First-principles data

monoclinic Ag2Sr3Ge4 (space group C2/m) by r2SCAN -> energy above hull 24 meV/atom, cohesive energy 3.50 eV/atom, states at Fermi level 0.43 per eV per atom, unenhanced Sommerfeld coefficient 9.18 mJ/(mol K²), density 5.54 g/cm³
orthorhombic Pd5Ba2Si4 (space group Fmmm) by r2SCAN -> energy above hull 69 meV/atom, cohesive energy 4.62 eV/atom, states at Fermi level 0.42 per eV per atom, unenhanced Sommerfeld coefficient 10.9 mJ/(mol K²), density 6.83 g/cm³
rhombohedral BiU (space group R-3m) by r2SCAN+rVV10 -> energy above hull 0.0 meV/atom, cohesive energy 4.64 eV/atom, states at Fermi level 0.19 per eV per atom, unenhanced Sommerfeld coefficient 0.92 mJ/(mol K²), density 11.23 g/cm³, formation energy with spin-orbit coupling -0.326 eV/atom; vs lab value: BiU (Fm-3m): formation enthalpy = -117.2 kJ/mol (298.15 K, National Bureau of Standards selected thermochemical value); BiU (tetragonal): density = 13.6 g/cm³
La2AgZn3In4 (space group P-4m2) by r2SCAN -> energy above hull 29 meV/atom, cohesive energy 2.94 eV/atom, states at Fermi level 0.34 per eV per atom, unenhanced Sommerfeld coefficient 8.0 mJ/(mol K²), density 7.43 g/cm³
cubic Ag3Li4RbF12 (space group Im-3) by r2SCAN -> energy above hull 11 meV/atom, cohesive energy 3.54 eV/atom, states at Fermi level 0.76 per eV per atom, unenhanced Sommerfeld coefficient 36.0 mJ/(mol K²), density 4.79 g/cm³
orthorhombic Pt3Rh3Hf2 (space group Pmmm) by r2SCAN -> energy above hull 0.0 meV/atom, cohesive energy 6.78 eV/atom, states at Fermi level 0.68 per eV per atom, unenhanced Sommerfeld coefficient 12.80 mJ/(mol K²), density 16.78 g/cm³, formation energy with spin-orbit coupling -1.009 eV/atom
La2PSe (space group R-3m) by r2SCAN+rVV10 -> energy above hull 0.0 meV/atom, cohesive energy 5.80 eV/atom, states at Fermi level 0.39 per eV per atom, unenhanced Sommerfeld coefficient 3.68 mJ/(mol K²), density 5.77 g/cm³
trigonal CuNi3Ca2Si2 (space group P3m1) by r2SCAN -> energy above hull 6 meV/atom, cohesive energy 4.42 eV/atom, states at Fermi level 0.45 per eV per atom, unenhanced Sommerfeld coefficient 8.40 mJ/(mol K²), density 4.60 g/cm³
tetragonal AgPt2Hf (space group I4/mmm) by r2SCAN -> energy above hull 62 meV/atom, cohesive energy 5.97 eV/atom, states at Fermi level 0.32 per eV per atom, unenhanced Sommerfeld coefficient 3.00 mJ/(mol K²), density 16.95 g/cm³, formation energy with spin-orbit coupling -0.800 eV/atom
tetragonal NiCo3Mn4 (space group P4/mmm) by r2SCAN -> energy above hull 50 meV/atom, cohesive energy 4.14 eV/atom, states at Fermi level 0.64 per eV per atom, unenhanced Sommerfeld coefficient 12.08 mJ/(mol K²), density 8.07 g/cm³
tetragonal Co2ThSi2 (space group I4/mmm) by r2SCAN -> energy above hull 0.0 meV/atom, cohesive energy 5.69 eV/atom, states at Fermi level 0.52 per eV per atom, unenhanced Sommerfeld coefficient 6.15 mJ/(mol K²), density 8.62 g/cm³, formation energy with spin-orbit coupling -0.745 eV/atom
Heusler SnPd2Ho by r2SCAN (remark: 4f levels left out) -> energy above hull 9 meV/atom, states at Fermi level 0.45 per eV per atom, unenhanced Sommerfeld coefficient 4.20 mJ/(mol K²), density 10.89 g/cm³, formation energy with spin-orbit coupling -0.912 eV/atom
Zr2TiInN (space group P4/mmm) by r2SCAN -> energy above hull 37 meV/atom, cohesive energy 5.67 eV/atom, states at Fermi level 0.35 per eV per atom, unenhanced Sommerfeld coefficient 4.10 mJ/(mol K²), density 6.94 g/cm³
monoclinic Y4CP (space group C2/c) by r2SCAN+rVV10 -> energy above hull 72 meV/atom, cohesive energy 5.54 eV/atom, states at Fermi level 0.55 per eV per atom, unenhanced Sommerfeld coefficient 7.74 mJ/(mol K²), density 4.40 g/cm³
orthorhombic ZnAg6Mg5 (space group Immm) by r2SCAN -> energy above hull 5 meV/atom, cohesive energy 2.45 eV/atom, states at Fermi level 0.24 per eV per atom, unenhanced Sommerfeld coefficient 6.8 mJ/(mol K²), density 6.57 g/cm³
cubic IrFe4V (space group F-43m) by r2SCAN -> energy above hull 133 meV/atom, cohesive energy 5.15 eV/atom, states at Fermi level 1.08 per eV per atom, unenhanced Sommerfeld coefficient 15.30 mJ/(mol K²), density 10.28 g/cm³, formation energy with spin-orbit coupling -0.079 eV/atom
tetragonal Pd9Zr2Mg (space group P4/mmm) by r2SCAN -> energy above hull 0.0 meV/atom, cohesive energy 4.91 eV/atom, states at Fermi level 0.39 per eV per atom, unenhanced Sommerfeld coefficient 11.0 mJ/(mol K²), density 10.22 g/cm³
tetragonal IrCaSi (space group P4/nmm) by r2SCAN -> energy above hull 34 meV/atom, cohesive energy 5.50 eV/atom, states at Fermi level 0.47 per eV per atom, unenhanced Sommerfeld coefficient 3.33 mJ/(mol K²), density 7.33 g/cm³, formation energy with spin-orbit coupling -0.857 eV/atom
tetragonal Rh3RuZr4 (space group P4/mmm) by r2SCAN -> energy above hull 59 meV/atom, cohesive energy 6.45 eV/atom, states at Fermi level 0.83 per eV per atom, unenhanced Sommerfeld coefficient 15.68 mJ/(mol K²), density 9.16 g/cm³
VFe2Pt (space group P4/mmm) by r2SCAN -> energy above hull 36 meV/atom, cohesive energy 5.24 eV/atom, states at Fermi level 0.61 per eV per atom, unenhanced Sommerfeld coefficient 5.80 mJ/(mol K²), density 11.3 g/cm³, formation energy with spin-orbit coupling -0.313 eV/atom
monoclinic SnNiBa (space group C2/m) by r2SCAN+rVV10 -> energy above hull 140 meV/atom, cohesive energy 3.97 eV/atom, states at Fermi level 0.96 per eV per atom, unenhanced Sommerfeld coefficient 6.75 mJ/(mol K²), density 6.38 g/cm³, formation energy with spin-orbit coupling -0.441 eV/atom
hexagonal CoHf6Si2 (space group P-62m) by r2SCAN -> energy above hull 87 meV/atom, cohesive energy 6.33 eV/atom, states at Fermi level 0.84 per eV per atom, unenhanced Sommerfeld coefficient 17.82 mJ/(mol K²), density 11.88 g/cm³, formation energy with spin-orbit coupling -0.537 eV/atom
monoclinic PdBa2P (space group P2_1/m) by r2SCAN+rVV10 -> energy above hull 138 meV/atom, cohesive energy 4.01 eV/atom, states at Fermi level 0.68 per eV per atom, unenhanced Sommerfeld coefficient 6.40 mJ/(mol K²), density 5.73 g/cm³
orthorhombic Np2RaF11 (space group Ibam) by r2SCAN+U -> energy above hull 0.0 meV/atom, states at Fermi level 0.75 per eV per atom, unenhanced Sommerfeld coefficient 24.6 mJ/(mol K²), density 5.25 g/cm³, states at Fermi level with spin-orbit coupling 0.75 per eV per atom
orthorhombic Sn5Ni3Sr2 (space group Ibam) by r2SCAN -> energy above hull 37 meV/atom, cohesive energy 3.81 eV/atom, states at Fermi level 0.42 per eV per atom, unenhanced Sommerfeld coefficient 10.0 mJ/(mol K²), density 7.06 g/cm³, formation energy with spin-orbit coupling -0.422 eV/atom
Ag3ZnIn (space group P-1) by r2SCAN -> energy above hull 40 meV/atom, cohesive energy 2.51 eV/atom, states at Fermi level 0.22 per eV per atom, unenhanced Sommerfeld coefficient 2.55 mJ/(mol K²), density 9.49 g/cm³
CaEuPd4Tl2 (space group P-6m2) by r2SCAN -> energy above hull 12 meV/atom, cohesive energy 3.68 eV/atom, states at Fermi level 0.54 per eV per atom, unenhanced Sommerfeld coefficient 10.16 mJ/(mol K²), density 9.94 g/cm³, formation energy with spin-orbit coupling -0.588 eV/atom
Zr2Zn3In3 (space group Pmmm) by r2SCAN -> energy above hull 0.0 meV/atom, cohesive energy 3.24 eV/atom, states at Fermi level 0.27 per eV per atom, unenhanced Sommerfeld coefficient 5.04 mJ/(mol K²), density 7.89 g/cm³
tetragonal GaZn2CoLa (space group P4/mmm) by r2SCAN -> energy above hull 131 meV/atom, cohesive energy 3.19 eV/atom, states at Fermi level 0.32 per eV per atom, unenhanced Sommerfeld coefficient 3.80 mJ/(mol K²), density 6.90 g/cm³
IrGaSn3 (space group C2/m) by r2SCAN -> energy above hull 109 meV/atom, cohesive energy 4.08 eV/atom, states at Fermi level 0.32 per eV per atom, unenhanced Sommerfeld coefficient 3.80 mJ/(mol K²), density 9.21 g/cm³, formation energy with spin-orbit coupling -0.121 eV/atom
TiAu3Zn5 (space group P63/mcm) by r2SCAN -> energy above hull 20 meV/atom, cohesive energy 2.73 eV/atom, states at Fermi level 0.28 per eV per atom, unenhanced Sommerfeld coefficient 5.85 mJ/(mol K²), density 11.45 g/cm³, formation energy with spin-orbit coupling -0.263 eV/atom
orthorhombic Pt2Ni5V (space group Pbam) by r2SCAN -> energy above hull 27 meV/atom, cohesive energy 5.13 eV/atom, states at Fermi level 1.21 per eV per atom, unenhanced Sommerfeld coefficient 22.88 mJ/(mol K²), density 12.67 g/cm³, formation energy with spin-orbit coupling -0.222 eV/atom